Calculated properties

## Na2Au [P6/mmm]
r²SCAN results
volume: 21.1 Å³/atom
experimental value: Na2Au (I4/mcm): volume = 25.31 Å³/atom (diffraction)